[r²SCAN] KNaGdTaO5 [P4/nmm, No. 129], Gd-155 Mossbauer data: Gd IS (vs. SmPd3 source) = 0.60 mm/s, quadrupole coupling eQV_zz at the Gd site = 1.57 mm/s, electric field gradient (EFG) V_zz at gadolinium nuclei = 3.56 ×10²¹ V/m², η_Q(Gd) = 0.00
[HSE06] Gd0.5Ca0.5TiO3 [Pnma, No. 62], disordered solid solution: computed bandgap = 1.2 eV
[HSEsol] Cu8GeS6 [Pmn21, No. 31]: magnetization M = 0.0 μB per atom
[r2SCAN+rVV10] ordered WPbS2.5Se1.5 [P3m1, No. 156]: enthalpy of formation = -0.2 eV per atom
[r²SCAN] eta-MgZn2 [P63/mmc, No. 194]: atomic volume = 16 Å^3/atom [experiment: volume 16.23 Å³/atom (diffraction)]
[HSE06] RbScSiO4 [P21/m, No. 11]: computed bandgap = 6.2 eV
[r²SCAN] Be4ZrN4 [C2/c, No. 15]: bulk modulus B = 210 GPa
[HISS] Ba4Zr3O10 [I4/mmm, No. 139]: lowest zone-centre optic mode frequency (negative when imaginary) = 58.60 1/cm
[LDA] AgHoO2 [R-3m] (remark: not the ground state): electronic DOS in a window of about ±0.2 eV centered on the Fermi energy = 3.166 states/eV per atom, average Fermi velocity = 0.244 10⁵ m/s, spin polarization near E_F = -99.84 %, largest local magnetic moment (spin contribution) = 3.803 μB
[r²SCAN] margarosanite (Ca2PbSi3O9), T/K = 600: κ_L = 1.3 W m-1 K-1, lattice contribution to thermal conductivity in the isotopically pure limit = 1.3 W m-1 K-1, lattice thermal conductivity κ_L for 100 nm grains = 1.2 W m-1 K-1, lattice thermal diffusivity = 0.46 mm²/s, isochoric volumetric heat capacity = 2.79 MJ/(m³ K), anharmonic linewidth/frequency (heat-capacity-weighted, %) = 5.0
[r²SCAN] Au8Sn [Immm, No. 71]: average Bader charge of Au = -0.11 e, average Bader charge of Sn = 0.88 e
[r2SCAN+U+rVV10] Rb3Tl3MnCl8 [R-3m, No. 166]: Mn atomic magnetic moment μ(Mn) = 4.54 μB
[r2SCAN+rVV10] Nb3TeCl7 [P-3m1, No. 164]: strain ε of the layer when freed from the bulk = 0.0 %, interlayer d-spacing of the bulk = 6.32 Å, shortest interatomic distance between layers = 3.54 Å
[AM05] ordered TiNi6Al0.5Ga0.5 [I4/mmm, No. 139] (remark: doubtful: it includes the strain energy of another functional's geometry): energy relative to the composition-weighted average of TiNi6Ga and TiNi6Al in their P4/mmm forms = 0.750 meV/atom
[r²SCAN] Pt9Zn2In [P4/mmm, No. 123]: plasma frequency = 5.31 eV, √⟨v_F²⟩ = 4.56 ×10⁵ m/s, λ × ρ_0 = 9.02 ×10⁻¹⁶ Ω m², minimum plasma frequency = 4.67 eV, largest principal plasma frequency = 5.61 eV, ρ × λ (best axis) = 8.11 ×10⁻¹⁶ Ω m²
[r2SCAN+rVV10] Mg2InBi2 [P4/mbm, No. 127]: ħω_p (intraband, unscreened) = 5.14 eV, lowest of the three principal unscreened plasma energies = 3.27 eV, lowest plasmon energy = 11.86 eV, −ε_1/ε_2 at 633 nm = 0.07, α_s (opaque sample) = 33 %, daylight transmittance of a 10 nm film = 11 %
[r2SCAN+rVV10] BiSbTe3 [P2/m]: hole effective mass at 5° from the a axis = 0.13 mₑ, effective hole mass parallel to b = 0.15 mₑ, hole effective mass at 5 degrees from the direction perpendicular to the ab plane = 0.38 mₑ [experiment: BiSbTe3 (R-3m): hole mass 0.14 m_e (single crystal, cyclotron mass, p-type metallic sample, Shubnikov-de Haas oscillations)]
[HSE06] BaSrCaBr6 [P-31c, No. 163]: computed lowest direct bandgap = 5.82 eV, computed SOC-corrected band gap = 5.74 eV
[LDA] CaCrCoC2 [I-4m2, No. 119], moments aligned ↑↑↓: electronic DOS in a window of about ±0.4 eV centered on the Fermi energy = 0.696 states/eV per atom
[r²SCAN] ordered Zr0.5Ti0.5Pd7 [P4/mmm, No. 123]: number of 4d electrons per zirconium atom in filled states = 2.7, band center ε_4d − E_F of occupied Zr states = -3.25 eV, number of 3d electrons per titanium atom in filled states = 2.6, band center ε_3d − E_F of occupied Ti states = -2.57 eV, number of 4d electrons per palladium atom in filled states = 9.3, band center ε_4d − E_F of occupied Pd states = -2.71 eV
[r2SCAN+rVV10] C8H15NO2 [P-1, No. 2]: average Bader volume per C atom = 7.4 Å³, average Bader volume per H atom = 5.5 Å³, average Bader volume per O atom = 16.7 Å³, average Bader volume per N atom = 12.6 Å³
[r²SCAN] Pd5Pt3 [I-4m2]: number of 4d electrons per palladium atom in filled states = 9.2, band center ε_4d − E_F of occupied Pd states = -2.75 eV, number of 5d electrons per platinum atom in filled states = 8.9, band center ε_5d − E_F of occupied Pt states = -3.10 eV
[r²SCAN] PbTi(BO3)2 [R-3]: enthalpy of formation = -2.6 eV per atom
[r2SCAN+rVV10] C10H12N4O5S [P1, No. 1]: elastic tensor component C44 = 8.7 GPa, elastic tensor component C55 = 11.2 GPa, elastic tensor component C66 = 10.6 GPa, elastic tensor component C14 = 1.2 GPa, elastic tensor component C15 = -1.0 GPa, elastic tensor component C16 = -4.6 GPa
[r²SCAN] ordered Ga0.6Al0.4As0.8Sb0.2 [Imm2, No. 44]: atomic volume = 24 Å^3/atom
[r²SCAN] Ba3Mg7In2 [P2/m]: elastic tensor component C11 = 38.1 GPa, elastic tensor component C12 = 19.2 GPa, elastic tensor component C13 = 19.3 GPa, elastic tensor component C22 = 52.0 GPa, elastic tensor component C23 = 10.4 GPa, elastic tensor component C33 = 43.0 GPa
[r2SCAN+rVV10 shifted to the HSE06 gap] Ta3TeBr4Cl3 [P3m1, No. 156]: static index of refraction (electronic only) = 2.53, optical permittivity ε_opt = 6.40, refractive index n (λ = 589 nm) = 2.38, long-wavelength birefringence = 0.303, double refraction for 589 nm light = 0.261, direct-transition absorption onset at α = 1 × 10⁴ cm⁻¹ = 1.55 eV
[r2SCAN+rVV10] niobium triselenide [P21/m, No. 11]: magnetization M = 0.0 μB per atom
[r2SCAN+rVV10] K2Sn2O3 [I213, No. 199]: atomic volume = 20 Å^3/atom [experiment: K2Sn2O3 (R-3m): volume 21.28 Å³/atom (diffraction)]
[r2SCAN+rVV10] GeSb4Te6S [P-3m1] (remark: without LO-TO splitting): top zone-centre optical mode = 218 1/cm
[r2SCAN+rVV10 shifted to the HSE06 gap] AgGaI4 [I-4, No. 82]: real part of the refractive index at 589 nm with the electric field perpendicular to c = 2.22, refractive index along the c axis at 589 nm = 2.23
[HSE06] weberite-type Gd3NbO7 [Cmcm, No. 63]: computed bandgap = 4.3 eV